DFT results

Crystal & Symmetry & System & Theory & Remark & Result & observed \\
\hline
Al₃.₇₃₃Sb₀.₂₆₇C₃ & R-3m & substitutionally disordered alloy & r²SCAN & - & mean separation between nearest-neighbor aluminum and carbon atoms 2.06 Å; mean separation between nearest-neighbor antimony and carbon atoms 2.36 Å & - \\
Hg₃S₄Tl₂ & C2/c & on the r2SCAN+rVV10 structure & HISS & - & calculated E_g 2.60 eV & optical gap = 2.05 eV (at an unstated temperature) \\
Ba₂S₃Zn & Pnma & at 600 K & r²SCAN+rVV10 & - & frequency at 50% cumulative lattice thermal conductivity for 100 nm grains 43 1/cm; frequency at 90% cumulative lattice thermal conductivity for 100 nm grains 101 1/cm & - \\
double perovskite Ba₂LuNbO₆ & - & valence-band holes & r²SCAN+SOC & - & thermoelectric power at 300 K and a carrier density of 1e+18 cm⁻³ 704 μV K⁻¹; thermoelectric power at 300 K and a carrier density of 1e+19 cm⁻³ 506 μV K⁻¹; thermoelectric power at 300 K and a carrier density of 1e+20 cm⁻³ 312 μV K⁻¹; thermoelectric power at 300 K and a carrier density of 1e+21 cm⁻³ 143 μV K⁻¹ & - \\
ordered PtGa₀.₅Al₁.₅ & Pmc2₁ & - & r²SCAN & - & hyperbolic window width 0.00 eV; avg. Im ε_inter for λ from 800 to 2500 nm 31 & - \\
AlCuP₂S₆ & R3 & - & r²SCAN+rVV10 & - & EFG V_zz (Cu) 5.93 ×10²¹ V/m²; asymmetry parameter of the electric field gradient at Cu 0.00; size of the Cu NMR quadrupolar coupling C_Q 31.5 MHz; frequency of the uppermost Cu NQR line 15.8 MHz; EFG V_zz (Al) -0.188 ×10²¹ V/m²; asymmetry parameter of the electric field gradient at Al 0.00 & - \\
F₆FeNi & R-3 & - & HSE & - & net magnetic moment μ 0.25 μ_B/atom & - \\
FeRhRuSn & F-43m & - & r²SCAN & - & bandgap calculated with spin–orbit coupling (SOC) 0.00 eV & - \\
CaO₃Si & P2₁/c & - & r²SCAN & - & atomic volume 12.3 A^3/atom & CaO3Si (P-1): volume = 13.36 Å³/atom (diffraction) \\
FeS₂Ti₆ & P-62m & - & r²SCAN & - & ρλ product along the least favorable axis 35.1 ×10⁻¹⁶ Ω m²; transport spin polarization 15 % & - \\
GeIr₂La₄ & I-42d & - & r²SCAN & - & perceptual lightness L* 79; a* (CIELAB colour) -3; CIELAB b* (+ yellow, − blue) 2; chroma (C*_ab) 4 & - \\
As₄Co₂Pd₂Ti₃ & Pm & Au at the Pd position (Au_Pd) (10-fold site), 1 in 6 & MS1 & doubtful: it includes the strain energy of another functional's geometry & substitutional energy 0.87 eV & - \\